Within HSE06+SOC, p-type conduction in Na2Mg(CO3)2 in R-3, rhombohedral (remark: The holes are so heavy that they may hop rather than move in bands, which the calculation assumes) is found to have a highest power factor over relaxation time (300 K) of 5.5 ×10¹⁰ W/(m K² s), a highest power factor over relaxation time (600 K) of 4.1 ×10¹⁰ W/(m K² s) and a highest power factor over relaxation time (900 K) of 3.2 ×10¹⁰ W/(m K² s).
RbHO in Cmc21, orthorhombic was studied in r2SCAN+rVV10, where its volume equals 15.2 Å³/atom.
A Fe_Ge center in Ba2GeSe4 in P21/m, monoclinic (1/4 substitution) was studied in DFT-HSE06 (remark: doubtful: it includes the strain energy of another functional's geometry), where its substitution energy equals 0.59 eV.
An isolated Bi solute atom in B2 MnNi was studied in DFT-r2SCAN (remark: it replaces Mn), where its heat of solution at saturation equals 1.82 eV and its change of volume equals 10.8 Å³ per solute atom.
VIr5 in Cmmm was studied in DFT-r2SCAN (remark: metallic, and in good metals electrons carry most of the heat), where its bulk over shear modulus equals 1.59, its longitudinal sound speed equals 5.71 km/s, its transverse sound speed equals 3.34 km/s, its mean sound speed equals 3.70 km/s, its Debye temperature equals 458 K and its minimum lattice thermal conductivity equals 1.2 W/(m K).
Within DFT-r2SCAN, minrecordite (CaZn(CO3)2) is found to have an elastic constant (C11) of 204 GPa, an elastic constant (C12) of 92.0 GPa, an elastic constant (C13) of 70.9 GPa, an elastic constant (C33) of 120 GPa, an elastic constant (C44) of 39.8 GPa and an elastic constant (C14) of 16.2 GPa.
Within DFT-r2SCAN, KZn2Ge2 in I4/mmm, tetragonal is found to have a plasma frequency of 4.61 eV, a rms Fermi velocity of 8.38 ×10⁵ m/s, a resistivity times mean free path of 19.9 ×10⁻¹⁶ Ω m², a lowest plasma frequency of 4.06 eV, a highest plasma frequency of 4.86 eV and a resistivity times mean free path along best axis of 17.9 ×10⁻¹⁶ Ω m².
Within DFT-r2SCAN, ScFe10Si2 in Immm, orthorhombic is found to have a net magnetic moment of 1.81 μB/atom.
Within r2SCAN+rVV10, the MoC(10−10) (tungsten carbide type)/Pd(001) interface is found to have a work of separation of 4.49 J/m², a work of adhesion (at most twice the metal's surface energy) of 4.20 J/m², a contact angle of 0 degrees and a spacing of 1.75 Å.
Within DFT-HSE06, Cu3ZnF7 in R3m, rhombohedral is found to have a sizes of the largest moments within atomic spheres (Cu) of 0.58 μB.
Within DFT-r2SCAN, Hf2MnFe in Fm-3m is found to have a colour CIELAB (L*) of 68, a colour CIELAB (a*) of 2, a colour CIELAB (b*) of -7 and a colour CIELAB (C*) of 7.
Within DFT-HSE06, Ni16InTi7O32 in P-43m, cubic is found to have a formation energy of -2.11 eV/atom.
Within DFT-HSE06, GaSiSbN4 in R3, rhombohedral is found to have a volume of 16.9 Å³/atom.
Within r2SCAN+rVV10, Ge3Se2I2 in C2/m, monoclinic is found to have an electron mass within layers of 0.17 m_e, an electron density of states mass of 0.65 m_e, an effective density of conduction states at 300 K of 1.3e+19 per cm³, a distance to the next conduction band of 0.18 eV, a hole mass of 0.20 m_e and a hole mass within layers of 0.15 m_e.
KSrSb in P4/nmm, tetragonal was studied in DFT-PBEsol, where its lowest optical phonon at the zone centre (negative if imaginary) equals 25.45 cm⁻¹, its onset of strong absorption (10 per μm) equals 1.842 eV, its reflectance at 589 nm equals 32.26 %, its refractive index at 589 nm equals 3.475, its extinction coefficient at 589 nm equals 0.702 and its refractive index at 193 nm equals 1.012.
Within DFT-PBEsol, BaCaAsBr in R-3m, rhombohedral is found to have a static dielectric constant of 11.7.
Within PET-OMat-S (machine-learned potential), a (001)-oriented surface of Zr2CuGe4 in Cmcm, orthorhombic (t_film = 9.4 Å) is found to have a surface energy of 1.39 J/m2.
Sr2FeAl3O8 in P21, monoclinic was studied in r2SCAN+U (remark: without LO-TO splitting), where its highest zone-center phonon frequency equals 870 cm-1.
Ce3Ni6Si2 in Im-3m, cubic was studied in DFT-r2SCAN, where its mean Bader charge (Ce) equals 1.13 e, its mean Bader charge (Ni) equals -0.39 e and its mean Bader charge (Si) equals -0.50 e.
Mg3CdTe4 in P-43m, cubic was studied in DFT-r2SCAN, where its lowest optical phonon at the zone centre (negative if imaginary) equals 46.18 cm⁻¹.
Within DFT-r2SCAN, BaMgAu2 in R-3m is found to have a reflectance (450 nm) of 48 %, a reflectance (550 nm) of 52 %, a reflectance (633 nm) of 56 % and a reflectance (650 nm) of 56 %.
Within DFT-r2SCAN, a (100)-oriented surface of ditantalum silicide in I4/mcm, tetragonal (top layer a half-occupied layer of Si, then Ta) is found to have an outer atoms move out from slab middle (Si) of -0.05 Å.
Within r2SCAN with HSE06 band edges, Ta on Y's site in Ba2YTaO6 in I4/m is found to have an emission width at 300 K (hole capture at charge +1) of 0.72 eV.
Mg6Zn2Ga in Immm, orthorhombic was studied in DFT-r2SCAN, where its reflectance (450 nm) equals 84 %, its reflectance (550 nm) equals 83 %, its reflectance (633 nm) equals 83 % and its reflectance (650 nm) equals 83 %.
Lu3TaO7 in C2221, orthorhombic was studied in DFT-HSE06, where its calculated least direct gap equals 5.20 eV.
Sc2Mo3Si4 in Pnma, orthorhombic was studied in r2SCAN+SOC (remark: The undoped crystal's own electrons and holes change the coefficient by 10 μV/K or more up to 10²¹ per cm³ at 300 K, up to 10²¹ at 600 K and up to 10²¹ at 900 K, and the second set's often at heavier doping and lower temperature too. Those values, of which some even have their sign reversed, hang on the overlap, and on giving electrons and holes the same relaxation time. HSE06 gives these bands no gap), where its undoped conductivity over relaxation time (300 K) equals 13 ×10¹⁸ per Ω m s, its undoped conductivity over relaxation time (600 K) equals 21 ×10¹⁸ per Ω m s and its undoped conductivity over relaxation time (900 K) equals 27 ×10¹⁸ per Ω m s.
Within PET-OMat-S (machine-learned potential), Mn2Fe2Ni3 in R3m (at 5 GPa) is found to have a volume of 10.4 Å³/atom.
Within DFT-r2SCAN, Mg2In8Sn in P4/mmm, tetragonal is found to have a field gradient Vzz (Mg) of 0.01 ×10²¹ V/m², a field gradient Vzz (Sn) of 3.50 ×10²¹ V/m² and a field gradient's asymmetry (Sn) of 0.00.
Within r2SCAN+U, trirutile nickel antimonate is found to have a largest spin moment within a sphere of 1.71 μB and a best other order less best altermagnet of -6.9 meV per magnetic atom. In the lab, NiSb2O6 (P42/mnm) shows an ordered moment of 1.6 μB (for Ni, 1.5 K, neutron powder diffraction).
YScTeS in R3m was studied in DFT-r2SCAN, where its permittivity at 633 nm (ε1) equals 1.9 and its permittivity at 633 nm (ε2) equals 12.
W0.41Al0.13Ir0.13N0.33 glass was studied in DFT-r2SCAN (remark: a learned potential made the glass; this method failed its lab check), where its total thermal conductivity (600 K) equals 5.00 W/(m K).
Ti8In in I4/mmm, tetragonal was studied in DFT-HSE06, where its lowest optical phonon at the zone centre (negative if imaginary) equals 104.4 cm⁻¹.